First-principles data

Au13Zn3 (space group P4mm)
functional: DFT-r2SCAN
formation energy: -0.10 eV atom⁻¹

NbZn5 (space group #65)
functional: DFT-r2SCAN
mean net atomic charge of Nb from Bader analysis: 0.77 e
mean net atomic charge of Zn from Bader analysis: -0.15 e

Zr5In2C3 (space group R-3m)
functional: DFT-PBEsol
formation energy: -0.83 eV atom⁻¹

Zn2TeS (space group #8)
functional: DFT-r2SCAN
calculated lowest direct bandgap: 1.62 eV
calculated energy gap including spin-orbit interaction: 1.52 eV
expt.: ZnS0.5Te0.5 (alloy): band gap = 2.36 eV

EuLu2Se4 (space group #62)
functional: r2SCAN+rVV10
first-neighbor distance r(Lu–Se): 2.74 Å
first-neighbor distance r(Eu–Se): 3.12 Å

SrAgAuSiTe3Se (space group #1)
functional: DFT-PBEsol
calculated minimum direct energy gap: 0.504 eV

SnGeS3 (space group #162)
functional: rev-vdW-DF2
average volume per atom: 23.0 A^3/atom
expt.: SnGeS3 (P21/c): volume = 24.47 Å³/atom (diffraction)

Sc2Zr2BiSb (space group I4mm)
functional: DFT-r2SCAN
calculated density: 7.058 g/cm3
mean NN distance: 2.974 Å
cell length a: 4.202 Å
unit cell dimension c: 16.07 Å
average Zr-site bond length (12 nearest neighbors): 3.186 Å

Rb6BaCl8 (space group Fm-3m)
functional: r2SCAN+rVV10
V_zz at the Rb nucleus: 0.89 ×10²¹ V/m²
EFG asymmetry parameter η at the Rb site: 0.69
Rb quadrupolar coupling magnitude: 2.87 MHz
max. NQR freq. (Rb): 1.54 MHz
V_zz at the Ba nucleus: 0.00 ×10²¹ V/m²

LiBa4B3N6 (space group #229)
functional: DFT-PBEsol
average volume per atom: 16.8 A^3/atom

Pd3PtAu4 (space group I4/mmm)
functional: DFT-r2SCAN
rigidity modulus: 41.9 GPa
E: 117 GPa
negative ratio of transverse to axial strain: 0.39
calculated density: 16.7 g/cm3
bulk modulus: 179 GPa
universal anisotropic index: 1.0

CmH2Br (space group #166)
functional: r2SCAN+rVV10
effective mass of electrons: 5.20 mₑ

Tl-1201 (TlBa2CuO5)
functional: DFT-r2SCAN
magnetic moment: 0.04 μ_B/atom

Li2PtS2 (space group #36)
functional: the study of doping limits (r2SCAN, against HSE06's band edges)
E_F − E_V at the p-type doping limit: -0.12 eV
E_C − E_F at the n-type doping limit: 0.84 eV
doping limit (lesser of n-type and p-type): -0.12 eV

Hf2Os3Ge (space group #166)
functional: DFT-r2SCAN
formation energy: -0.36 eV atom⁻¹

Bi2Ti2O7 (space group #12), point defect N_O, site multiplicity 4, Wyckoff letter i, coordinates 0.39, 0, 0.77
functional: r2SCAN with HSE06 band edges
remark: further charges may be stable
zero-phonon line for electron capture in charge state 0: 2.96 eV
E_rel (e⁻ capture at q = 0): 0.89 eV
⟨ħω⟩ (e⁻ capture, initial q = 0): 57 meV
lower bound on the HR factor for electron capture at charge 0: 15.7
classical electron capture barrier ΔE_b (initial charge 0): 1.20 eV
peak photon energy emitted if electron capture by the 0 charge state is radiative: 2.07 eV